Simulation summary

formula, symmetry, system, experiment, method, remark, result
Te2SO7, "Pmn21, orthorhombic", Te-site vacancy (V_Te), -, r2SCAN+rVV10 with HSE06 band edges, "further charges may be stable; The perfect crystal gains by a distortion that a defect or a carrier set off in another calculation, so it is probably unstable at 0 K, and these numbers are for the undistorted form", unpaired electrons (charge 0) 2; unpaired electrons (charge -3) 1; unpaired electrons (charge -4) 0.00
kotulskite (palladium monotelluride), "P63/mmc, hexagonal", +1.2% biaxial strain in the (10-10) plane, "unstrained PdTe (P63/mmc): band gap = 0 eV (a metal, no gap)", HSE06 hybrid DFT, -, theoretical band gap 0.00 eV
Zr4Ni2S, "C2/m, monoclinic", -, -, r2SCAN meta-GGA, -, quadrupole coupling size (S) 1.89 MHz; highest NQR line (S) 1.07 MHz
YbSnI4, P2/m, -, -, r2SCAN+rVV10 shifted to the HSE06 gap, -, refractive index at long wavelengths 2.19; electronic permittivity 4.80; refractive index at 589 nm 2.31; birefringence at long wavelengths 0.109; birefringence at 589 nm 0.164; onset of direct absorption at 1 per μm 2.55 eV
NaW2O2Cl6, "Imm2, orthorhombic", -, -, r2SCAN+U+rVV10, -, "sizes of spin moments (with spin-orbit coupling, O) 0.13 μB; net spin moment (with spin-orbit coupling) 0.33 μB per formula unit"
ZrTa2Fe3, P4/mmm, -, -, r2SCAN meta-GGA, -, elastic constant (C11) 312 GPa; elastic constant (C12) 117 GPa; elastic constant (C13) 111 GPa; elastic constant (C33) 322 GPa; elastic constant (C44) 56.1 GPa; elastic constant (C66) 60.2 GPa
ZrNiZnAl, F-43m, -, -, r2SCAN meta-GGA, -, volume 15.0 Å³/atom
Pd4AgAu, Cmmm, -, -, r2SCAN meta-GGA, -, unscreened plasma energy of free electrons 5.37 eV; least unscreened plasma energy over polarisations 5.05 eV; plasmonic quality −ε1/ε2 at 633 nm 0.63; sunlight absorbed by an opaque piece 31 %; daylight through a 10 nm film 27 %; width of hyperbolic range 0.00 eV
Cs5CuSbAs, "R3m, rhombohedral", -, -, DFT-LDA, -, volume 37.4 Å³/atom
A-site-ordered perovskite CCTO, -, -, -, HSE06 hybrid DFT, -, net moment 0.00 μB/atom
BaFe2(P2O7)2, "C2/c, monoclinic", at 300 K, -, r2SCAN+U, -, lattice thermal conductivity within one 100 nm grain (a) 1.6 W/(m K); lattice thermal conductivity within one 100 nm grain (b) 1.1 W/(m K); lattice thermal conductivity within one 100 nm grain (c) 1.6 W/(m K)
SrMnPF, "P4/nmm, tetragonal", at 600 K, -, r2SCAN meta-GGA, -, lattice thermal conductivity (a) 4.7 W/(m K); lattice thermal conductivity (b) 4.7 W/(m K); lattice thermal conductivity (c) 2.5 W/(m K)
TiTeSe, "P2/m, monoclinic", -, -, r2SCAN+rVV10, -, elastic constant (C46) 4.1 GPa
Au2InSbSe4, "P1, triclinic", -, -, r2SCAN+rVV10, -, hole mass (at 19° from [01−1]) 0.49 m_e; hole mass (at 16° from the normal to the bc plane) 0.97 m_e; hole mass (at 17° from [1−1−1]) 1.6 m_e
Ge26Si7Te67 glass, -, -, -, r2SCAN+rVV10, a learned potential made the glass; its conductivities tend to be high, Cahill-Pohl minimum thermal conductivity at 300 K 0.25 W/(m K); Cahill-Pohl minimum thermal conductivity at high temperature 0.25 W/(m K); longitudinal speed of sound 2.27 km/s; transverse speed of sound 1.23 km/s
TiAgAl6, P-6m2, -, -, r2SCAN meta-GGA, -, resistivity times mean free path along worst axis 17.5 ×10⁻¹⁶ Ω m²